crystal  space group  system  theory  remark  heat of formation [eV per atom]  experimental value
Nb2In  P-3m1  -  r²SCAN  -  0.03  -
HfRuSi  P6̄2m  -  r²SCAN  -  -1.00  -
BaPb₂P₂O₈  R3m  -  r²SCAN  -  -2.48  -
FrB₃H₈  Cmcm  -  r²SCAN+rVV10  -  -0.27  -
Li₄Co₃MnO₈  P1̄  -  r²SCAN+U  -  -1.79  -
Sr₂AgZn  Fm3̄m  -  r²SCAN  -  -0.18  -
BaSrMg₄Ag₆  P6/mmm  -  r²SCAN+SOC  -  -0.19  -
SrCuAsF₇  P2₁/c  -  r²SCAN  -  -2.71  -
Cu₃Te₂  R32  -  r²SCAN  -  -0.04  -
chalcopyrite MgSnAs₂  -  -  HSE06+D3  -  -0.35  -
AgBiIn4S8  R3m  -  r²SCAN  -  -0.64  -
LaBiZrS₅  P2₁/c  no spin  r²SCAN+rVV10  -  -1.64  -
Li₂ThPt₂  I4/mmm  -  r²SCAN  -  -0.86  -
Sc4N2Se3  C2/m  -  r²SCAN+SOC  doubtful: it includes the strain energy of another functional's geometry  -2.00  -
Y₅Ga₃  P6₃/mcm  -  r²SCAN  -  -0.60  -
Ca₁₃Mg₂  P1̄  -  r²SCAN  -  0.01  -
CaMg₂NAs  P4/mmm  -  PET-OMAD-S (machine-learned potential)  -  -0.91  -
D022 VAl₃  I4/mmm  -  r²SCAN+D4  -  -0.34  formation enthalpy -111 kJ/mol (at 298 K, by calorimetry)
Y2ZrInN  P4/mmm  -  r²SCAN  -  -1.07  -
ZrS₂  P6₃mc  -  r²SCAN+rVV10  -  -1.79  ZrS2 (hexagonal, P-3m1): formation enthalpy -577.4 kJ/mol (298 K)
YHf2N3  P-3m1  -  r²SCAN  -  -1.96  -
Au₂InAlS₂Se₂  P1  -  r²SCAN+SOC  doubtful: it includes the strain energy of another functional's geometry  -0.55  -
CaLaPt2Si2  P-3m1  -  r²SCAN  -  -1.10  -
CsAg₂ScP₂O₈  P3̄m1  -  GGA-PBEsol  -  -2.07  -